Calculated properties

yuanjiangite (AuSn), +0.8% biaxial strain in the (11-20) plane
functional: DFT-r2SCAN
average volume per atom: 23.1 Å³/atom
measured: unstrained AuSn (P63/mmc): volume 22.35 Å³/atom (diffraction)

hexagonal potassium gold telluride KAuTe (space group P63/mmc)
functional: DFT-r2SCAN
average volume per atom: 31.3 Å³/atom
measured: volume 30.36 Å³/atom (diffraction)

C15 yttrium dialuminide
functional: DFT-PBEsol
average volume per atom: 19.8 Å³/atom

orthorhombic barium samarium nickel oxide BaSm2NiO5 (space group Immm)
functional: DFT-r2SCAN
average volume per atom: 14.3 Å³/atom
measured: volume 14.36 Å³/atom (diffraction)

tetragonal lithium iridium antimonide LiIr2Sb (space group I4/mmm)
functional: DFT-r2SCAN
average volume per atom: 14.7 Å³/atom

rhombohedral calcium bismuth telluride CaBi2Te4 (space group R-3m)
functional: optB86b-vdW
average volume per atom: 34.3 Å³/atom

MgRh2Cu (space group Fm-3m)
functional: DFT-PBE
average volume per atom: 14.1 Å³/atom

tetragonal hafnium zirconium titanium nitride HfZrTi2N4 (space group I-4m2)
functional: DFT-PBEsol
average volume per atom: 10.6 Å³/atom

Sr13Ni2Zn2 (space group Immm), no spin
functional: DFT-r2SCAN
average volume per atom: 41.9 Å³/atom

tetragonal intermetallic NaDyPb2 (space group P4/mmm)
functional: DFT-r2SCAN
average volume per atom: 28.4 Å³/atom

tetragonal Ba2 Cd1 O2 S2 Zn1 (space group I-4m2)
functional: DFT-r2SCAN
average volume per atom: 20.7 Å³/atom

monoclinic lead phosphate (space group C2/c)
functional: vdW-DF3-opt2
average volume per atom: 13.9 Å³/atom
measured: volume 13.94 Å³/atom (298 K, diffraction)

tetragonal F1 Sb2 Se1 Sr1 (space group I4/mmm)
functional: r²SCAN+rVV10
average volume per atom: 25.1 Å³/atom

MoSi2-type Ti2Pd
functional: DFT-r2SCAN
average volume per atom: 15.9 Å³/atom
measured: volume 16.00 Å³/atom (diffraction)

Sr2UN3Br (space group P21/c)
functional: DFT-r2SCAN
average volume per atom: 19.9 Å³/atom

KCaP (space group P4/nmm)
functional: DFT-r2SCAN
average volume per atom: 31.3 Å³/atom